First-principles data

- GdCr2Si2 (I4/mmm, tetragonal), (1 0 0) slab, t_film = 7.6 Å: PBEsol+DMFT (remark: 4f levels left out) computed band gap 0.00 eV
- Y4Ti3GeO14 (R-3m): HSE06 computed band gap 4.49 eV
- La4Te3SeS3 (C2, monoclinic), constrained to the Y4Te3SeS3 lattice: r2SCAN computed band gap 1.61 eV
- ordered Cd0.25Hg0.75Te (P-43m, cubic): HSE06 computed band gap 0.30 eV
- ordered Ga0.75Al0.25P0.75As0.25 (Pmm2, orthorhombic), (0 1 0) slab, t_film = 9.7 Å: HSE06 computed band gap 1.52 eV
- InAsTe3 (P2_1/m, monoclinic): HSE06 computed band gap 0.10 eV
- AgCo2Se4 (Fd-3m): HSE06 computed band gap 0.00 eV
- Bi4OTe3IF3 (P3m1, trigonal): HSE06 computed band gap 1.90 eV
- AgCd2AlS4 (I-42m, tetragonal): G0W0 with spin-orbit coupling computed band gap 2.75 eV
- CaRhSn (P4/nmm, tetragonal): r2SCAN computed band gap 0.00 eV
- CeCrPO (P4/nmm, tetragonal): HSE06 computed band gap 0.00 eV
- Y4C2O (Imma, orthorhombic): r2SCAN computed band gap 0.00 eV
- MgZn3TeS3 (Pmn21): r2SCAN+rVV10 computed band gap 2.82 eV
- Au8Al2Sn (C2/m, monoclinic): HSE06 computed band gap 0.00 eV
- ordered Mg0.2Zn0.8S0.8Te0.2 (P1, triclinic): PBEsol computed band gap 1.97 eV
- Bi2OS2 (P4/nmm, tetragonal), (001)-plane biaxial strain: +3%: DSH+SOC computed band gap 0.72 eV; vs lab value: unstrained Bi2OS2 (tetragonal layered, CeOBiS2 type, P4/nmm): band gap = 0.99 eV (powder, diffuse reflectance)